Task: estimate the PET-OMAD-S (machine-learned potential) result for L12 Pt3Sn in Pm-3m (at 12 GPa).
Answer: polycrystalline longitudinal elastic wave velocity v_l 4.490 km/s, transverse wave speed c_T in a polycrystalline solid 2.075 km/s and Debye temperature derived from elastic moduli 280.8 K

Q: What does r2SCAN+U+rVV10 give for Bi3Mn4O12(NO3) in P312?
A: The formation energy per atom is -1.53 eV atom⁻¹.

Task: estimate the PBEsol result for trigonal PdCuSn2 in P-3m1.
Answer: resistivity ρ at 300 K 8.5 uOhm cm

Q: What does r2SCAN+rVV10 give for cubic PtIn2Cl6 in Fm-3m?
A: The crystal density is 4.67 g/cm3, the signed distance to the hull of all other phases (positive above) is 388 meV atom⁻¹ and the atomisation energy per atom is 3.05 eV atom⁻¹.

Task: estimate the r2SCAN+rVV10 with independent particles and HSE06's gap, at 589 nm result for tetragonal tin(II) chloride fluoride in P4/nmm.
Answer: birefringence at 589 nm (if below the direct band gap) 0.225 and n at 589 nm (for ħω < direct E_g) 2.30

Task: estimate the GW (G0W0@PBE) result for rhombohedral ordered Ga0.5Al0.5N in R-3m (ε_[0001] = +1.6%, uniaxial).
Answer: computed minimum direct band gap 4.066 eV

Task: estimate the r2SCAN result for monoclinic Sn2WO5 in C2/m.
Answer: crystal density 6.22 g/cm3, signed distance to the hull of all other phases (positive above) 74 meV atom⁻¹ and atomisation energy per atom 5.38 eV atom⁻¹

Measurements on CuGaSe2 (I-42d) find a highest zone-centre phonon of 257 cm⁻¹ (polarised infrared reflectivity).
Task: estimate the PET-OMAD-S (machine-learned potential) result for chalcopyrite copper gallium diselenide (remark: without LO-TO splitting).
Answer: highest Γ-point phonon frequency 239 cm^-1

Q: What does PBEsol give for rhombohedral ordered Ga0.5Sc0.5N in R-3m?
A: The wavenumber of the lowest-lying optical phonon at the Brillouin zone centre (negative if imaginary) is 109.4 cm^-1, the orientation-averaged phonon thermal conductivity at 300 K is 4.678 W m⁻¹ K⁻¹, the basal-plane (⊥ c) lattice thermal conductivity at T = 300 K is 5.598 W m⁻¹ K⁻¹, the lattice thermal conductivity in the c direction at 300 K is 2.839 W m⁻¹ K⁻¹ and the mean κ_lat of the monoisotopic crystal at T = 300 K is 4.686 W m⁻¹ K⁻¹.

Task: estimate the PBEsol result for Pt5SnP in P4/mmm.
Answer: clean-limit coherence length 1518 nm, λ⟨ω²⟩ 81 meV², λ_L (clean limit) 59 nm and ω_ln 7.9 meV

Task: estimate the r2SCAN result for R-niobium pentoxide.
Answer: electronic contribution to the dielectric constant 4.76

Q: What does r2SCAN+rVV10 give for Na2EuS2 in P-3m1?
A: The maximum on-site magnetic moment is 6.86 μB, the μ_0M is 0.69 T and the E(lowest non-FM order) − E(FM) is 0.0 meV per magnetic atom.